Simulation summary

Q: What does PET-OMAD-S (machine-learned potential) give for MgCdZnS3 (R3m, #160)?
A: The shear modulus (Hill average) is 20.16 GPa, the Young's modulus (Hill average) is 54.56 GPa, the elastic constant C11 is 88.35 GPa, the elastic constant C12 is 48.20 GPa, the elastic constant C13 is 44.86 GPa and the elastic constant C33 is 107.7 GPa.

Task: estimate the PET-OMat-S (machine-learned potential) result for CaRu4Sb12 skutterudite.
Answer: shear modulus (Hill average) 38.86 GPa, Young's modulus (Hill average) 101.2 GPa, elastic constant C11 155.5 GPa, elastic constant C12 49.65 GPa, elastic constant C44 31.54 GPa and Poisson's ratio (Hill average) 0.301

Task: estimate the PET-MAD-S 1.6 (machine-learned potential) result for KAgZrF6 (P312).
Answer: shear modulus (Hill average) 7.89 GPa, Young's modulus (Hill average) 21.27 GPa, elastic constant C11 48.53 GPa, elastic constant C12 35.31 GPa, elastic constant C13 19.20 GPa and elastic constant C33 17.50 GPa

Q: What does DFT (PBEsol) give for Pb2HgS3 (Cmcm, #63)?
A: The shear modulus (Hill average) is 23.15 GPa, the Young's modulus (Hill average) is 61.16 GPa, the Poisson's ratio (Hill average) is 0.321, the longitudinal speed of sound in a polycrystal is 3.281 km/s, the transverse speed of sound in a polycrystal is 1.684 km/s and the elastic Debye temperature is 194.4 K.

Q: What does SevenNet-0 (machine-learned potential) give for Mn2IrRu2PtAl2 (P-4m2, #115)?
A: The shear modulus (Hill average) is 41.62 GPa, the Young's modulus (Hill average) is 117.6 GPa, the elastic constant C11 is 292.7 GPa, the elastic constant C12 is 174.0 GPa, the elastic constant C13 is 208.6 GPa and the elastic constant C33 is 263.0 GPa.

Q: What does PET-OMAD-S (machine-learned potential) give for SnGeSi2O8 (C2/m)?
A: The shear modulus (Hill average) is 145.2 GPa, the Young's modulus (Hill average) is 364.3 GPa, the Poisson's ratio (Hill average) is 0.254, the longitudinal speed of sound in a polycrystal is 8.855 km/s, the transverse speed of sound in a polycrystal is 5.085 km/s and the elastic Debye temperature is 801.0 K.

Q: What does r2SCAN+rVV10 give for AlSiTe (C2/m, #12)?
A: The shear modulus (Hill average) is 22.31 GPa, the Young's modulus (Hill average) is 54.80 GPa and the Poisson's ratio (Hill average) is 0.228.

Q: What does SevenNet-0 (machine-learned potential) give for Hf4MnFeIr2 (P4/nmm, #129) (2 + 2 superlattice)?
A: The shear modulus (Hill average) is 15.03 GPa, the Young's modulus (Hill average) is 43.82 GPa, the Poisson's ratio (Hill average) is 0.458, the longitudinal speed of sound in a polycrystal is 3.574 km/s, the transverse speed of sound in a polycrystal is 1.000 km/s and the elastic Debye temperature is 132.9 K.

Q: What does r2SCAN+D3(BJ) give for gamma′-GaSe?
A: The shear modulus (Hill average) is 19.59 GPa, the Young's modulus (Hill average) is 48.64 GPa, the elastic constant C11 is 99.65 GPa, the elastic constant C12 is 27.09 GPa, the elastic constant C13 is 9.60 GPa and the elastic constant C33 is 34.22 GPa.

Task: estimate the PET-MAD-S 1.6 (machine-learned potential) result for LiAlSnSe4 (I-4, #82).
Answer: shear modulus (Hill average) 15.30 GPa, Young's modulus (Hill average) 38.28 GPa, elastic constant C11 38.17 GPa, elastic constant C12 11.04 GPa, elastic constant C13 24.43 GPa and elastic constant C33 43.38 GPa

Q: What does DFT (PBEsol) give for MgLaNO (P4/mmm, #123)?
A: The shear modulus (Hill average) is 71.19 GPa, the Young's modulus (Hill average) is 179.8 GPa, the elastic constant C11 is 187.0 GPa, the elastic constant C12 is 70.59 GPa, the elastic constant C13 is 88.48 GPa and the elastic constant C33 is 300.4 GPa.

Task: estimate the MACE-MPA-0 (machine-learned potential) result for Zr3Co2Cu3 (P-62m).
Answer: shear modulus (Hill average) 49.31 GPa, Young's modulus (Hill average) 131.8 GPa, elastic constant C11 199.8 GPa, elastic constant C12 89.65 GPa, elastic constant C13 111.3 GPa and elastic constant C33 182.1 GPa

Q: What does PET-OMAD-S (machine-learned potential) give for Ba3Zn2Sn3Pb (Cm)?
A: The shear modulus (Hill average) is 22.99 GPa, the Young's modulus (Hill average) is 56.15 GPa, the highest zone-centre vibration of the computed cell is 193.2 cm⁻¹, the energy of mixing from Ba3Zn2Sn4 and Ba3Zn2Pb4 in the C2/m structure is 7.351 meV/atom, the Poisson's ratio (Hill average) is 0.221 and the longitudinal speed of sound in a polycrystal is 3.176 km/s.

Task: estimate the PET-MAD-S 1.6 (machine-learned potential) result for SrMgZn5 (I-4m2).
Answer: shear modulus (Hill average) 28.12 GPa, Young's modulus (Hill average) 71.93 GPa, elastic constant C11 112.0 GPa, elastic constant C12 33.12 GPa, elastic constant C13 22.10 GPa and elastic constant C33 109.9 GPa

Q: What does vdW-DF-cx give for NaPbIrH6 (F-43m, #216)?
A: The shear modulus (Hill average) is 17.32 GPa, the Young's modulus (Hill average) is 45.70 GPa, the elastic constant C11 is 70.10 GPa, the elastic constant C12 is 28.26 GPa and the elastic constant C44 is 15.26 GPa.

Task: estimate the DFT (PBEsol) result for La2CSe (P63/mmc, #194).
Answer: shear modulus (Hill average) 42.41 GPa, Young's modulus (Hill average) 108.8 GPa, elastic constant C11 130.8 GPa, elastic constant C12 58.86 GPa, elastic constant C13 53.74 GPa and elastic constant C33 157.1 GPa

Task: estimate the SevenNet-0 (machine-learned potential) result for W3Ta (Pmm2, #25).
Answer: shear modulus (Hill average) 75.55 GPa, Young's modulus (Hill average) 208.8 GPa, Poisson's ratio (Hill average) 0.382, longitudinal speed of sound in a polycrystal 4.669 km/s, transverse speed of sound in a polycrystal 2.043 km/s and elastic Debye temperature 268.2 K

Q: What does PET-OMAD-S (machine-learned potential) give for Cs2CaTe2 (Ibam)?
A: The shear modulus (Hill average) is 4.19 GPa, the Young's modulus (Hill average) is 11.33 GPa, the Poisson's ratio (Hill average) is 0.353, the longitudinal speed of sound in a polycrystal is 2.185 km/s, the transverse speed of sound in a polycrystal is 1.042 km/s and the elastic Debye temperature is 95.80 K.

Q: What does r2SCAN meta-GGA give for CsRbCdFeH6 (P3m1, #156)?
A: The shear modulus (Hill average) is 13.62 GPa, the Young's modulus (Hill average) is 34.41 GPa, the elastic constant C11 is 35.31 GPa, the elastic constant C12 is 15.01 GPa and the elastic constant C13 is 1.03 GPa.

Q: What does PET-OMat-S (machine-learned potential) give for Nb2WTaC4 (Cm, #8)?
A: The shear modulus (Hill average) is 144.8 GPa, the Young's modulus (Hill average) is 373.6 GPa, the Poisson's ratio (Hill average) is 0.290, the longitudinal speed of sound in a polycrystal is 6.698 km/s, the transverse speed of sound in a polycrystal is 3.645 km/s and the elastic Debye temperature is 537.9 K.

Q: What does MACE-MPA-0 (machine-learned potential) give for SrLa2HfO6 (R3, #146)?
A: The shear modulus (Hill average) is 47.54 GPa, the Young's modulus (Hill average) is 124.2 GPa, the elastic constant C11 is 205.7 GPa, the elastic constant C12 is 106.2 GPa, the elastic constant C13 is 63.69 GPa and the elastic constant C33 is 128.8 GPa.

Task: estimate the DFT (PBEsol) result for Ti2Pt2AlSb (I-42d, #122).
Answer: shear modulus (Hill average) 62.77 GPa, Young's modulus (Hill average) 165.4 GPa, elastic constant C11 216.8 GPa, elastic constant C12 120.3 GPa and elastic constant C13 117.6 GPa

Task: estimate the PET-MAD-S 1.6+D3(BJ) (machine-learned potential) result for ordered AlGaTe0.5S0.5Se2 (Pm, #6).
Answer: shear modulus (Hill average) 20.61 GPa, Young's modulus (Hill average) 52.80 GPa, highest zone-centre vibration of the computed cell 390.6 cm⁻¹, energy of mixing from AlGaSSe2 and AlGaTeSe2 in the R3m structure 14.77 meV/atom and Poisson's ratio (Hill average) 0.281

Task: estimate the PET-MAD-S 1.6 (machine-learned potential) result for V5Si (Cmmm, #65).
Answer: shear modulus (Hill average) 64.57 GPa, Young's modulus (Hill average) 172.5 GPa, Poisson's ratio (Hill average) 0.336, longitudinal speed of sound in a polycrystal 6.629 km/s, transverse speed of sound in a polycrystal 3.296 km/s and elastic Debye temperature 466.3 K

Q: What does SevenNet-l3i5 (machine-learned potential) give for CsNaPbF6 (P312)?
A: The shear modulus (Hill average) is 7.88 GPa, the Young's modulus (Hill average) is 20.27 GPa, the elastic constant C11 is 31.21 GPa, the elastic constant C12 is 15.14 GPa, the elastic constant C13 is 9.34 GPa and the elastic constant C33 is 18.97 GPa.

Task: estimate the r2SCAN meta-GGA result for double perovskite Ba2MnMoO6.
Answer: shear modulus (Hill average) 67.87 GPa, Young's modulus (Hill average) 174.5 GPa, elastic constant C11 207.5 GPa, elastic constant C12 99.80 GPa, elastic constant C44 79.26 GPa and largest spin moment on one atom 4.457 μB
In experiments on it, the ordered moment is 4.04 μB (cubic rock-salt-ordered double perovskite, powder, for Mn, neutron diffraction).

Q: What does rev-vdW-DF2 give for Ca2PbI6 (P-31m, #162)?
A: The shear modulus (Hill average) is 7.26 GPa, the Young's modulus (Hill average) is 18.49 GPa, the elastic constant C11 is 29.78 GPa, the elastic constant C12 is 8.54 GPa and the elastic constant C13 is 7.75 GPa.

Q: What does DFT (PBEsol) give for Na2ZrTeO6 (R-3, #148) (remark: doubtful)?
A: The shear modulus (Hill average) is 73.29 GPa, the Young's modulus (Hill average) is 186.5 GPa, the elastic constant C44 is 59.99 GPa, the Poisson's ratio (Hill average) is 0.273, the longitudinal speed of sound in a polycrystal is 6.874 km/s and the transverse speed of sound in a polycrystal is 3.844 km/s.

Task: estimate the PET-OMAD-S (machine-learned potential) result for Li3PSe4 (P-43m).
Answer: shear modulus (Hill average) 2.88 GPa, Young's modulus (Hill average) 7.81 GPa, elastic constant C11 19.56 GPa, elastic constant C12 3.64 GPa, elastic constant C44 1.22 GPa and Poisson's ratio (Hill average) 0.355

Q: What does MACE-MPA-0 (machine-learned potential) give for Ba4Zr3Se10 (I4/mmm, #139)?
A: The shear modulus (Hill average) is 20.53 GPa, the Young's modulus (Hill average) is 54.27 GPa, the elastic constant C11 is 94.94 GPa, the elastic constant C12 is 27.20 GPa, the elastic constant C13 is 31.91 GPa and the elastic constant C33 is 85.25 GPa.

Task: estimate the MACE-MPA-0 (machine-learned potential) result for dolomite-type MgCdC2O6 (R-3).
Answer: shear modulus (Hill average) 46.10 GPa, Young's modulus (Hill average) 120.0 GPa, elastic constant C11 200.2 GPa, elastic constant C12 81.38 GPa, elastic constant C13 59.80 GPa and elastic constant C33 131.8 GPa

Q: What does PET-OMat-S (machine-learned potential) give for Co3Ga2Ge2 (Immm, #71)?
A: The shear modulus (Hill average) is 57.03 GPa, the Young's modulus (Hill average) is 149.9 GPa, the Poisson's ratio (Hill average) is 0.314, the longitudinal speed of sound in a polycrystal is 5.074 km/s, the transverse speed of sound in a polycrystal is 2.643 km/s and the elastic Debye temperature is 370.6 K.